First-principles data

compound  symmetry  system  method  average volume per atom [Å3/atom]  experimental value
Ba4SrSn3O12  No. 229  -  r2SCAN  15.6  -
Cu2Au2Ag  C2/c  -  PET-OMat-S (machine-learned potential)  15.6  -
TlHgVO5  No. 15  -  r2SCAN  14.8  -
C14 TaCo2  P63/mmc  +1% biaxial strain in the (0001) plane  EAM (force field)  13.2  unstrained TaCo2 (Fd-3m): volume = 12.59 Å³/atom (diffraction)
Ba8Mn8O23  Cm  -  r2SCAN+U  13.6  -
ordered Na0.25Li0.75NiF3  No. 204  -  r2SCAN+U  10.5  -
Ge3VCl9  Cc  -  r2SCAN+U+rVV10  26.4  -
LiNbGa2  P4/mmm  -  PBEsol  14.8  -
MnCr2Se4  No. 227  -  r2SCAN  21.6  -
Fe6Co  No. 166  -  rVV10  11.6  -
Ca2AlCrF10  No. 2  pressurized to 6 GPa  HSE06  12.1  -
CaCu2BS4  No. 121  -  r2SCAN  16.7  -